Crystal & Symmetry & Case & Method & Remark & top zone-centre optical mode [cm^-1] & experiment \\
\hline
Hg$_2$Br$_3$I & No. 8 & - & rVV10 & without LO-TO splitting & 209 & - \\
InFe$_2$BiO$_6$ & No. 146 & - & r2SCAN+U & without LO-TO splitting & 646 & - \\
ε-InSe & - & under 2 GPa pressure & r2SCAN+D3(BJ) & without LO-TO splitting & 238 & InSe (P-6m2) at ambient pressure: highest zone-centre phonon 226 cm⁻¹ (Raman scattering) \\
YAl2 & P6/mmm & +2% biaxial strain in the (0001) plane, other dimensions held & DFT-PBEsol & without LO-TO splitting & 333 & - \\
Ca2Cd3Se4Te & Cm & +1.5% uniaxial strain along [100] & DFT-HSE06 & without LO-TO splitting & 201 & - \\
fluorite EuF$_2$ & - & - & DFT-HSE06 & without LO-TO splitting & 276 & - \\
InAlAgLiS$_4$ & No. 82 & - & PET-OMat-S (machine-learned potential) & without LO-TO splitting & 412 & - \\
BiMg$_2$O$_6$P & No. 62 & - & DFT-r2SCAN & without LO-TO splitting & 1149 & - \\
BiNaK$_2$ & No. 194 & -3% (0001) biaxial strain, out-of-plane dimension fixed & DFT-PBEsol & without LO-TO splitting & 166 & - \\
TiS & No. 187 & applied [1$\bar{1}$00]–[0001] shear of +1.5% & MACE-MPA-0 (machine-learned potential) & without LO-TO splitting & 300 & - \\
IrGe & P213 & - & DFT (LDA) & without LO-TO splitting & 231 & - \\
CdHf$_2$C & No. 160 & - & DFT-r2SCAN & without LO-TO splitting & 597 & - \\
6H-SiC & P63mc & +1% biaxial strain in the (11-20) plane & DFT-r2SCAN & without LO-TO splitting & 933 & unstrained SiC (3-layer polytype, F-43m): highest zone-centre phonon 795 cm⁻¹ (Raman) \\
HgCd$_5$S$_5$Se & No. 8 & - & Stillinger-Weber (force field) & without LO-TO splitting & 375 & - \\
InSeI & No. 12 & - & rVV10 & doubtful: it relaxed to a cell whose proportions differ from the given one's by over 8%; without LO-TO splitting & 205 & - \\
B8 AlAs & - & +2.4% (0001) biaxial strain, out-of-plane dimension fixed & DFT-r2SCAN & without LO-TO splitting & 402 & unstrained AlAs (zinc blende, F-43m): highest zone-centre phonon 363 cm⁻¹ (Raman) \\
MgCaAsI & No. 166 & - & HSE06+D3 & without LO-TO splitting & 299 & - \\
In2BAlSb4 & Pm & - & DFT (LDA) & without LO-TO splitting & 481 & - \\
AlPtZr & No. 189 & - & DFT-r2SCAN & without LO-TO splitting & 341 & - \\
VTlK$_2$Se$_4$ & No. 121 & under uniaxial strain of +2% in the [001] direction, other dimensions fixed & PET-OMat-S+D3(BJ) (machine-learned potential) & without LO-TO splitting & 367 & - \\
WTiMgO$_6$ & No. 146 & - & DFT-r2SCAN & without LO-TO splitting & 935 & - \\
NdCoSi3 & I4mm & - & DFT-r2SCAN & without LO-TO splitting & 377 & - \\
AlGa$_2$InSb$_4$ & No. 156 & - & PET-MAD-S 1.6 (machine-learned potential) & without LO-TO splitting & 316 & - \\
ZrSc$_2$Ba$_3$O$_9$ & No. 164 & +4.5% isotropic strain within the (11$\bar{2}$0) plane & MACE-MPA-0 (machine-learned potential) & without LO-TO splitting & 622 & - \\